We ran GGA-PBEsol on Ge1 O6 Th2 (Ccce, No. 68) and found that its ΔHf is -3.19 eV atom⁻¹.
When F2 I1 K1 O2 (Pca21) is measured, the formation enthalpy is -876.5 kJ/mol, or -1.514 eV/atom (298 K, solution calorimetry). We ran r2SCAN+rVV10 on F2 I1 K1 O2 (Pca21, No. 29) and found that its ΔHf is -1.58 eV atom⁻¹.
We ran r2SCAN meta-GGA on Al1 Be2 Pd2 Sc1 (Cmmm, No. 65) and found that its ΔHf is -0.62 eV atom⁻¹.
When Zn2NBr (Ima2) is calculated with r2SCAN meta-GGA, the ΔHf is -0.48 eV atom⁻¹.
We ran r2SCAN+rVV10 on NpTe2 (P4/nmm) and found that its ΔHf is -1.22 eV atom⁻¹.
We ran GGA-PBE on Cu1 K2 Li1 Te2 (Ibam, No. 72) and found that its ΔHf is -0.80 eV atom⁻¹.
When shandite-type Ni3Sn2S2 (R-3m) is calculated with GGA-PBE, the ΔHf is -0.38 eV atom⁻¹.
When O4 Sb1 V1 (Cc, No. 9) is calculated with r2SCAN+rVV10, the ΔHf is -2.09 eV atom⁻¹.